Calculated properties

When fluorine incorporated on the oxygen sublattice in NbScO4 in Pnc2 (site 4c at 0.19 0.21 0.29) is calculated with r2SCAN with HSE06 band edges (remark: further charges may be stable), the ZPL position for hole capture by a center of charge 0 is 4.08 eV, the relaxation energy E_rel (hole capture, initial charge 0) is 0.87 eV, the average vibrational quantum for hole capture by a center of charge 0 is 82 meV, the lower-bound Huang-Rhys factor for capture of a hole by the defect with charge 0 is 10.6, the classical barrier for nonradiative hole capture in charge state 0 is 2.95 eV and the PL peak position for radiative hole capture by the 0 charge state is 3.21 eV.

We ran SG4 on rock-salt GaP and found that its heat of formation is -0.1 eV atom⁻¹. Experimentally, GaP (F-43m) has a formation enthalpy of -103.2 kJ/mol, or -0.5348 eV/atom (298 K, tin solution calorimetry).

When K2NiF4-type NiRb2F4 is calculated with HSE06, the calculated Eg is 6.2 eV.

When O in C2/m is calculated with r2SCAN+D3(BJ), the a is 8.281 angstrom, the crystal density is 2.282 g/cm^3 and the conventional unit-cell parameter β is 115.0 deg. In the lab, O2 (solid, Pm-3n) shows a density of 1.3587 g/cm³ (54.361 K, solid at triple point).

We ran r²SCAN on CoErSi2 in Cmcm and found that its mean atomic volume is 16 Å³ per atom.

We ran r²SCAN on amorphous Sn0.75Mg0.16Zn0.09O1.75 (remark: a learned potential made the glass) and found that its ε(0) is 13.945.

When the a-Al0.6Si0.4O1.24N0.31/GaN insulator-semiconductor interface is calculated with r2SCAN with hybrid band edges (remark: a learned potential made the glass; this method failed a lab check: barrier for electrons), the electron barrier height is 2.971 eV.

When V2PaThO8 in I-4 is calculated with r2SCAN+U, the NV (300 K) is 1.2e+21 cm⁻³, the energy separation to the next valence band of the same spin is 0.11 eV and the depth of the opposite-spin valence-band top below the VBM is 2.01 eV.